Calculated properties

Q: What does HSE06 give for C2N2V3Zr [Pmmm]?
A: The calculated energy gap is 0.00 eV.

Task: estimate the r2SCAN result for SrCuInP2 [C2/m].
Answer: second-order elastic constant C11 64.6 GPa, second-order elastic constant C12 23.7 GPa, second-order elastic constant C13 37.6 GPa, second-order elastic constant C22 143 GPa, second-order elastic constant C23 20.2 GPa and second-order elastic constant C33 74.3 GPa

Task: estimate the r2SCAN result for BaSrCu2As4 [Amm2].
Answer: closest Cu–As contact distance 2.45 angstrom, closest Sr–As contact distance 3.28 angstrom and closest Ba–As contact distance 3.32 angstrom

Q: What does r2SCAN give for SrAu4Sn6 [I-42m]?
A: The Sr 4d projected DOS at the Fermi level (states/eV per Sr atom) is 0.22, the Au 5d projected DOS at the Fermi level (states/eV per Au atom) is 0.056, the Sn 5s projected DOS at the Fermi level (states/eV per Sn atom) is 0.048 and the Sn 5p projected DOS at the Fermi level (states/eV per Sn atom) is 0.33.

Q: What does SevenNet-l3i5 (machine-learned potential) give for Ag2GeO3 [Cc]?
A: The lowest q = 0 optical phonon frequency ν_opt (minus sign if imaginary) is 23.43 1/cm.

Q: What does r2SCAN+U give for LaMnO6Po [C2/c]?
A: The m*_DOS (electrons) is 1.3 m₀, the effective density of states in the conduction band at room temperature is 3.7e+19 cm⁻³, the energy offset of the next same-spin conduction band is 0.04 eV, the effective mass (holes) is 3.6 m₀, the density of states effective mass of holes is 4.3 m₀ and the VB effective density of states at room temperature is 2.2e+20 cm⁻³.

Q: What does r2SCAN+rVV10 give for alpha-Cl9Cs3Sb2 [P-3m1]?
A: The m*_DOS (electrons) is 2.6 m₀, the effective density of states in the conduction band at room temperature is 1e+20 cm⁻³, the energy separation to the next conduction band is 0.00 eV, the effective mass (holes) is 0.90 m₀, the density of states effective mass of holes is 1.1 m₀ and the VB effective density of states at room temperature is 2.7e+19 cm⁻³.

Q: What does r2SCAN give for InLaRh2 [P4/mmm]?
A: The mean net atomic charge of La from Bader analysis is 1.33 e, the mean net atomic charge of Rh from Bader analysis is -0.81 e and the mean net atomic charge of In from Bader analysis is 0.28 e.

Task: estimate the B1WC result for BeCd5Te6 [P3m1].
Answer: calculated lowest direct bandgap 1.662 eV

Q: What does HSE06 give for a random alloy of Mo0.487W0.513S2 [R3m]?
A: The calculated band-gap energy (incl. SOC) is 1.49 eV, the calculated min. direct E_g (sampled k-points) is 2.19 eV and the calculated bowing parameter b of the energy gap is 0.10 eV.

Task: estimate the DD-r2SCANH result for ClF6Na3Sn2 [R-3c].
Answer: calculated widest gap in the density of states around E_F 5.798 eV and calculated gap between the highest occupied and lowest unoccupied levels 5.798 eV
In the lab, it shows an optical gap of 3.88 eV (UV-vis-NIR diffuse reflectance edge).

Task: estimate the PBEsol result for D019 Ni3Sn (+1.6% biaxial strain in the (0001) plane, other dimensions held).
Answer: lowest q = 0 optical phonon frequency ν_opt (minus sign if imaginary) 95.53 1/cm

Q: What does r2SCAN give for CuPd15Zn4 [P4/mmm]?
A: The electronic DOS at the Fermi energy is 1.02 per eV per atom.

Task: estimate the the RPA on the volume (on r2SCAN's orbitals) result for Th5Si6 [Cmmm].
Answer: RPA atomic volume 23.04 Å^3/atom

Q: What does r2SCAN+rVV10 with HSE06 band edges give for I4/mmm Ba2ZnN2(110) on P2/c InNbO4(010)?
A: The valence band lineup (film measured from the substrate) is 2.51 eV and the conduction band lineup (film measured from the substrate) is -1.18 eV.

Task: estimate the PET-OMat-S (machine-learned potential) result for Be3HgS3Se [Pmm2].
Answer: compression modulus 75 GPa